* YAgCdF6 [P42nm, No. 102]: r2SCAN V/N 16.4 Å³/atom
* Zn7Al6 [R-3m, No. 166]: r2SCAN distance between nearest zinc atoms 2.48 Å, distance between nearest aluminum atoms 2.58 Å, minimum Zn–Al interatomic distance 2.75 Å
* Gd2(CN2)NI [Cmmm, No. 65]: r2SCAN V/N 17.5 Å³/atom
* Rb3As2 [C2/c]: r2SCAN+rVV10 net magnetic moment μ 0.20 μB per atom
* Sr2CuZn3Sn4 [P-4m2, No. 115]: r2SCAN calculated E_gap 0.00 eV
* La2IrGe3 [P6/mmm]: r2SCAN bare plasma frequency ω_pl 2.89 eV, rms Fermi velocity ⟨v_F²⟩^(1/2) 3.93 ×10⁵ m/s, ρ_0λ product 24.8 ×10⁻¹⁶ Ω m², ω_p,min 2.78 eV, maximum Drude plasma frequency 3.11 eV, product of bulk resistivity and mean free path (ρ_0λ) along the optimal axis 21.2 ×10⁻¹⁶ Ω m²
* RbK3H4 [I4/mmm, No. 139]: r2SCAN with spin–orbit coupling r2SCAN band gap with spin-orbit coupling 3.53 eV
* Sr2ThAg2S5 [C2/m]: PBEsol min. optical phonon freq. at Γ (imag. as negative) 48.41 cm-1, average electronic part of the relative permittivity 6.770, static refractive index n(0) averaged over directions 2.602
* Nb5Mn [Cmmm, No. 65]: HSE06 min. optical phonon freq. at Γ (imag. as negative) 122.8 cm-1
* C13H8Co2MoO7 [P-1, No. 2]: r2SCAN+rVV10 distance to the convex hull 343 meV/atom, E_coh 5.36 eV per atom, mass density 2.44 g/cm^3
* hcp cadmium: optB86b-vdW, Reuss's bound, as under hydrostatic pressure B_0 46 GPa; vs expt.: bulk modulus = 47.1 GPa
* Zr5Ge3N [P63/mcm, No. 193]: r2SCAN superconducting energy gap 0.051 meV, London magnetic penetration depth 88 nm, superconducting coherence length 1000 nm, Sommerfeld constant γ including the electron-phonon factor (1 + λ) 12 mJ/(K² mol of formula units), D(E_F) including both spins 0.39 per eV per atom, plasma frequency 2.6 eV
* Sc3As2S [P-3m1]: r2SCAN electron-phonon coupling parameter λ_ep 0.25, relative contribution of the three lowest phonon branches to λ 11 %, SC transition temperature (Tc) 0.00 K, T_c^aniso 0.00 K, Sommerfeld constant γ including the electron-phonon factor (1 + λ) 5.1 mJ/(K² mol of formula units), D(E_F) including both spins 0.29 per eV per atom
* CuAs3O8 [C2/m, No. 12], n-type conduction: r2SCAN with spin–orbit coupling (remark: The undoped crystal's own electrons and holes change the coefficient by 10 μV/K or more up to 10¹⁹ per cm³ at 300 K, up to 10²⁰ at 600 K and up to 10²⁰ at 900 K, and the second set's often at heavier doping and lower temperature too. Those values hang on the gap, and on giving electrons and holes the same relaxation time. r2SCAN usually makes a gap too narrow. HSE06 gives these bands a gap of 0.96 eV) 600 K Seebeck coefficient when doped to 1e+18 carriers per cubic centimeter -131 μV K⁻¹, 600 K Seebeck coefficient when doped to 1e+19 carriers per cubic centimeter -132 μV K⁻¹, 600 K Seebeck coefficient when doped to 1e+20 carriers per cubic centimeter -134 μV K⁻¹, 600 K Seebeck coefficient when doped to 1e+21 carriers per cubic centimeter -43 μV K⁻¹
* AgCuF4 [C2/c, No. 15]: r2SCAN+U distance to the convex hull 66 meV/atom, mass density 5.63 g/cm^3
* KTlRuF6 [I-4m2]: r2SCAN distance to the convex hull 23 meV/atom, E_coh 3.92 eV per atom, mass density 5.07 g/cm^3, formation energy with SOC -2.288 eV per atom
* CaZn3Al2 [Cmcm, No. 63]: r2SCAN ΔE_f -0.22 eV per atom
* lammerite-β (copper(II) arsenate): r2SCAN+U average volume of copper atoms by Bader partitioning 10.1 Å^3, average volume of arsenic atoms by Bader partitioning 7.5 Å^3, average volume of oxygen atoms by Bader partitioning 13.7 Å^3
* C15 PuNi2 [Fd-3m]: HSEsol V/N 14.7 Å³/atom; vs expt.: volume = 15.29 Å³/atom (diffraction)
* C16H14N2O3S [P-1, No. 2]: r2SCAN+rVV10 n(N 2p) per atom summed over filled states 3.9, occupied N 2p band center relative to the valence band maximum -4.71 eV, n(S 3p) per atom summed over filled states 1.4, occupied S 3p band center relative to the valence band maximum -7.86 eV
* SrCuInS3 [Cmcm, No. 63], sulfur-site tellurium (6-fold site), 1 in 18: RS-DDH calculated largest spacing between adjacent energy levels near the Fermi level 1.348 eV, calculated energy separation between the highest filled and lowest empty states 1.348 eV
* SrLa2H8 [Immm, No. 71]: r2SCAN avg. Bader charge (Sr) 1.50 e, avg. Bader charge (La) 1.85 e, avg. Bader charge (H) -0.65 e
* molybdenum (110)–tantalum nitride (10−10) (tungsten carbide type) interface: r2SCAN+rVV10 work of separation W_sep 3.62 J m-2, W_adh (upper limit 2 × metal surface energy) 3.62 J m-2, θ_c 86 degrees, equilibrium interface separation d_eq 1.84 Å
* CsNa2Te2 [P21/m, No. 11]: r2SCAN+rVV10 CIE 1976 lightness 47, a* coordinate in CIELAB color space -2, color parameter b* -9, C* 9
* Y3As2Bi [P-3m1, No. 164], +1.6% biaxial strain in the (0001) plane, other dimensions held: PET-OMat-S (machine-learned potential) min. optical phonon freq. at Γ (imag. as negative) 74.14 cm-1
* EuCu2Ge2 [I4/mmm]: r2SCAN ε_1 at 633 nm 1.9, imaginary relative permittivity (2nk) at 633 nm 13
* Pm-3m LaMg(110) on I41/amd LuVO4(100): r2SCAN+rVV10 with HSE06 band edges (remark: this method failed a lab check: a barrier's change between two metals on one substrate) electron injection barrier 0.38 eV, hole injection barrier 4.04 eV
* Li3LaY2Te6 [C2/m]: r2SCAN+rVV10 energy offset between the first and second valence bands 0.04 eV
* CaCoSi4O10 [Ccce]: r2SCAN+U V_zz(Ca) 0.74 ×10²¹ V/m², Ca-site field-gradient asymmetry parameter 0.22, Ca quadrupolar coupling constant C_Q (absolute value) 0.729 MHz, highest nuclear quadrupole resonance frequency of calcium 0.155 MHz, V_zz(Co) 4.27 ×10²¹ V/m², Co-site field-gradient asymmetry parameter 0.86
* Ti5NbC3 [C2/m, No. 12]: r2SCAN B_0 167 GPa
* Mg2Ge2As3P [C2, No. 5]: r2SCAN averaged Mg self-IFC 96 N/m, averaged Ge self-IFC 189 N/m, averaged As self-IFC 154 N/m, averaged P self-IFC 164 N/m
* NbMn2B4 [Immm]: r2SCAN calculated E_gap 0.00 eV